{"compound": "Cs2TlAlCl6", "space_group": "Fm-3m", "system": "-0.75% biaxial strain in the (111) plane", "method": "HSE06", "theoretical minimum direct band gap [eV]": 5.202, "harmonic mean of the directional hole effective masses [m_0]": 1.190, "elastic strain energy [meV atom⁻¹]": 0.211, "half-trace of the in-plane stress tensor (compression negative) [GPa]": -0.139}
{"compound": "In6PAs5", "space_group": "C222", "method": "B1WC", "theoretical minimum direct band gap [eV]": 0.387}
{"compound": "NaNCO", "space_group": "R3m", "system": "at 7.5 GPa", "method": "r²SCAN+rVV10", "theoretical minimum direct band gap [eV]": 5.330}
{"compound": "Ca3Ga2O6", "space_group": "I4/mmm", "method": "LDA", "theoretical minimum direct band gap [eV]": 2.429}
{"compound": "ordered Mg0.5Zn0.5S", "space_group": "I-42d", "system": "uniaxial strain ∥ [110]: +3%", "method": "LDA", "theoretical minimum direct band gap [eV]": 2.365}
{"compound": "YLiCl4", "space_group": "C2/m", "system": "uniaxial strain ∥ [010]: +1%", "method": "DD-r²SCANH+SOC", "theoretical minimum direct band gap [eV]": 7.307}
{"compound": "Al3InP3Sb", "space_group": "P3m1", "method": "evGW@r²SCAN", "theoretical minimum direct band gap [eV]": 1.500}
{"compound": "Ga2Li2S3Te", "space_group": "C2", "method": "HSE06", "theoretical minimum direct band gap [eV]": 3.531}
{"compound": "C2N2Se", "space_group": "Cmce", "method": "rVV10", "theoretical minimum direct band gap [eV]": 3.412}
{"compound": "YBr3", "space_group": "Pmmn", "method": "DD-r²SCANH", "theoretical minimum direct band gap [eV]": 6.070}
{"compound": "Ba2Cu2STeSe", "space_group": "Cm", "method": "M06-2X", "theoretical minimum direct band gap [eV]": 4.171}
{"compound": "C16H11BrO", "space_group": "P21/c", "system": "at 1.5 GPa", "method": "DD-PBE0+SOC", "theoretical minimum direct band gap [eV]": 3.449}
{"compound": "Sc3Ag2LiO6", "space_group": "C2/m", "method": "HSE06", "theoretical minimum direct band gap [eV]": 4.003}
{"compound": "Ca3PClBr2", "space_group": "P4/mmm", "system": "on the lattice of Ca3AsClBr2", "method": "HSE06", "theoretical minimum direct band gap [eV]": 2.673, "harmonic mean of the directional hole effective masses [m_0]": 0.471}
{"compound": "ordered Sn0.25Si0.25Ge0.5(010) surface", "space_group": "Pmc21", "system": "H-terminated 21.3 Å slab", "method": "LAK", "theoretical minimum direct band gap [eV]": 0.729}
{"compound": "CH2ClI", "space_group": "Pna21", "system": "(001) biaxial strain, ε = -1%", "method": "HSE06+D3(BJ)", "theoretical minimum direct band gap [eV]": 4.643, "harmonic mean of the directional hole effective masses [m_0]": 2.389}
{"compound": "BaBiS2F", "space_group": "P4/nmm", "system": "(100) surface, 10.3 Å film", "method": "HISS", "theoretical minimum direct band gap [eV]": 0.719}
{"compound": "NaGeSb", "space_group": "R3m", "method": "HSE06", "theoretical minimum direct band gap [eV]": 0.728}
{"compound": "hexagonal BN", "method": "B3PW91", "theoretical minimum direct band gap [eV]": 6.321, "observed": "BN (hexagonal layered, P63/mmc): smallest direct gap 6.36 eV (film, 300 K, photocurrent excitation spectroscopy)"}
{"compound": "Rb2InLuS4", "space_group": "P2/m", "method": "Hartree-Fock+SOC", "theoretical minimum direct band gap [eV]": 8.938}
{"compound": "C9H7N5", "space_group": "P-1", "system": "at 3 GPa", "method": "mTASK", "theoretical minimum direct band gap [eV]": 4.425}
{"compound": "In2Al4P3Sb3", "space_group": "P3m1", "method": "B1WC", "theoretical minimum direct band gap [eV]": 0.408}
{"compound": "Na3TeF", "space_group": "Pm-3m", "system": "at 2 GPa", "method": "GW (G0W0@LDA)", "theoretical minimum direct band gap [eV]": 4.406}
{"compound": "Nb3TeI7", "space_group": "P3m1", "method": "HSE06+D3(BJ)", "theoretical minimum direct band gap [eV]": 1.202}